With DFT (PBEsol), we obtain for cubic Y₃Tl (Pm-3m) (+1.5% biaxial strain in the (111) plane) a V/N of 27.9 A^3/atom. Calculations on Sr3RhAmO6 (R-3c) with hybrid DFT (HSE06) yield a calculated smallest direct band-gap energy E_g,dir of 3.21 eV. Calculations on Ga on Al's site next to Ge on Al's site in wurtzite AlN (P63mc) with hybrid DFT (HSE06) yield a spin magnetic moment in the +1 charge state of 0 Bohr magnetons and a spin magnetic moment in the -1 charge state of 0 Bohr magnetons. With r2SCAN+U, we obtain for garnet-type Na₃Li₃Fe₂F₁₂ an AFM ordering temperature (T_N) of 1.5 K, a mean-field critical temperature of 3.2 K, a Weiss temperature of -2.8 K, a total magnon bandwidth W_mag of 0.40 meV and a maximum spin-wave velocity of 0.17 km s⁻¹. Calculations on orthorhombic WMo₂MnB₄ (Amm2) with DFT (r2SCAN) yield a mean interband ε″ (800–2500 nm) of 42. With DFT (r2SCAN), we obtain for the 119Sn Mössbauer spectrum of Ti6Sn2O (I4/mmm) a chemical isomer shift of tin relative to SnO₂ or CaSnO₃ of 1.48 mm/s, a Sn quadrupole splitting of -0.09 mm/s, an EFG V_zz (Sn) of 1.10 ×10²¹ V/m² and an asymmetry parameter η of the Sn EFG tensor of 0.00. Calculations on Ni2AlSi2 (P-3m1) with hybrid DFT (HSE06) yield a ΔE_f of -0.47 eV per atom. Calculations on the tetragonal TiGeO₄(100) surface (I-4m2) (top layer TiGeO₄, then TiGeO₄, from the bulk band edges) with DFT (r2SCAN) yield a surface IP of 7.44 eV. With r2SCAN+rVV10, we obtain for CaTe2F10 (C2/c) a CB effective mass m_n* within the layers of 2.0 m_e, an electron DOS effective mass of 2.9 m_e, a conduction-band effective DOS at 300 K of 1.3e+20 per cm³, a ΔE to next CB of 0.07 eV, a hole mass of 5.3 m_e and an in-plane effective mass of holes of 5.5 m_e. With r2SCAN+rVV10 with HSE06 band edges, we obtain for ThO₂(110) with a Li₂S(110) overlayer, lattice match 3 a valence band lineup (Li₂S measured from ThO₂) of 1.90 eV and a conduction band lineup (Li₂S measured from ThO₂) of 0.189 eV. Calculations on Heusler Ni2ZrIn (Fm-3m) with DFT (r2SCAN) yield an elastic constant C11 of 210 GPa, an elastic constant C12 of 126 GPa and an elastic constant C44 of 73.9 GPa. Calculations on CuV2O6 (P-1) with r2SCAN shifted to the HSE06 gap yield a static index of refraction (electronic only) of 2.18, a clamped-ion dielectric permittivity ε(∞) of 4.74, a 589 nm refractive index of 2.26, a birefringence Δn at long wavelengths of 0.253, a 589 nm birefringence of 0.283 and an Abbe number of 20. With DFT (r2SCAN), we obtain for rhombohedral In₄GaP₄Bi (R3m) a V/N of 26.8 A^3/atom. With HISS, we obtain for the point defect S_Se in rhombohedral Y₈SiTe₃Se₃ (R-3m) (1 in 6) a density of electronic states g(E) within roughly 0.4 eV on either side of the Fermi level of 0.350 states/eV per atom. With hybrid DFT (HSE06), we obtain for rutile GeO2 (P42/mnm) a V/N of 9.3 A^3/atom. When GeO2 (P42/mnm) is measured, the volume is 9.26 Å³/atom (diffraction). With DFT (r2SCAN), we obtain for tetragonal Mg₂LaInSi (I4mm) a calculated bandgap energy of 0.00 eV.